{"formula": "Hf1 Ho2 Rb2 S6", "sg": "No. 12", "xc": "r2SCAN+rVV10 shifted to the HSE06 gap", "n(0)": 2.21, "high-frequency dielectric constant ε∞": 4.87, "n at 589 nm": 2.33, "Δn (long-wavelength limit)": 0.148, "birefringence Δn at 589 nm": 0.196, "Abbe number (νd)": 13}
{"formula": "Al1 Ba2 In1 O5", "sg": "No. 74", "xc": "DFT (r2SCAN)", "dimensionless Fröhlich coupling strength for electrons": 1.81, "Eb (electron polaron) [meV]": 98, "electron effective mass including polaronic renormalisation [m_e]": 0.44, "average longitudinal optical (LO) phonon energy [meV]": 53}
{"formula": "YTi0.25Fe0.75O3", "sg": "Pnma", "case": "random alloy", "xc": "r2SCAN+U", "average first-neighbour Ti–O interatomic distance [Å]": 1.97, "average first-neighbour Fe–O interatomic distance [Å]": 2.05}
{"formula": "lutetium monosulfide (100) (Fm3̄m) on a copper(100) (Fm3̄m) substrate", "xc": "r2SCAN+rVV10", "interfacial work of separation [J/m^2]": 1.87, "shortest nearest-neighbor distance across the interface [Å]": 2.58, "work function difference (LuS minus Cu) [eV]": -2.15}
{"formula": "Cd3STe2", "sg": "P3m1", "xc": "PET-OMAD-S (machine-learned potential)", "cell volume per atom [Å³ per atom]": 30.9}
{"formula": "DyCo2Si2", "sg": "I4/mmm", "xc": "DFT (r2SCAN)", "average Dy Bader charge [e]": 1.61, "average Co Bader charge [e]": -0.64, "average Si Bader charge [e]": -0.17}
{"formula": "O7 Si2 V2", "sg": "No. 227", "xc": "r2SCAN+U", "average vanadium spin moment with its induced spin polarisation included [Bohr magnetons]": 2}
{"formula": "B2 Nb1 Ni1(0 0 1) slab", "sg": "No. 62", "case": "12.2 Å film", "xc": "DFT (r2SCAN)", "average nearest-neighbor distance ⟨dNN⟩ [Å]": 1.988, "extent of the slab's atomic coordinates along the surface normal [Å]": 10.82, "separation of the closest pair of atoms [Å]": 1.710}
{"formula": "Ge1 O8 Zr3", "sg": "No. 121", "case": "electrons", "xc": "PBEsol on HSE06 bands+SOC", "remark": "Along at least one direction, the mobility isn't converged; The power factor isn't converged with the carriers' mesh of wavevectors", "carrier drift mobility in the a direction at 300 K [cm2/V·s]": 17, "drift mobility μc along c at T = 300 K [cm2/V·s]": 6.8}
{"formula": "X2-Y₂SiO₅", "experiment": "formation enthalpy -2868 kJ/mol (high-temperature drop solution calorimetry)", "xc": "BLYP", "heat of formation [eV atom⁻¹]": -3.51}
{"formula": "scheelite-type YAsO₄", "experiment": "bulk modulus 149 GPa (powder, 295 K, synchrotron XRD in a diamond-anvil cell); YAsO4 (chernovite, I41/amd): density 4.866 g/cm³ (single crystal, calculated from X-ray cell)", "xc": "DFT (r2SCAN)", "modulus of rigidity [GPa]": 76.7, "Young's modulus [GPa]": 198, "negative ratio of transverse to axial strain": 0.29, "crystal density [g/cm³]": 5.41, "hydrostatic bulk modulus [GPa]": 158, "universal elastic anisotropy index": 0.29}
{"formula": "CoPdSe4", "sg": "P2/m", "xc": "r2SCAN+rVV10", "L*": 80, "CIE a*": -1, "CIELAB b* (+ yellow, − blue)": 1, "CIE 1976 a,b chroma": 1}
{"formula": "Au3 Ba2 Bi1 Sn4", "sg": "No. 115", "xc": "DFT (r2SCAN)", "real part of the dielectric function at 633 nm": -3.4, "imaginary part of the dielectric function at 633 nm": 21}
{"formula": "Ru1 Si2 Ti2", "sg": "No. 71", "case": "+1.6% biaxial strain in the (001) plane", "xc": "DFT-PBEsol", "frequency of the lowest Γ-point optical mode (negative values denote imaginary frequencies) [1/cm]": 145.1}
{"formula": "Y2Ge3O9", "sg": "P63/mcm", "xc": "hybrid DFT (HSE06)", "calculated E_gap [eV]": 5.38}
{"formula": "Pd2Pt4Ag", "sg": "C2/m", "xc": "DFT (r2SCAN)", "unscreened intraband plasma energy [eV]": 4.04, "smallest principal Drude plasma energy ħω_p [eV]": 3.59, "plasmonic quality factor −ε1/ε2 at 633 nm": 0.99, "solar absorptivity of the opaque material [%]": 23, "T_lum (film thickness 10 nm) [%]": 20, "spectral width of the indefinite-permittivity range [eV]": 0.00}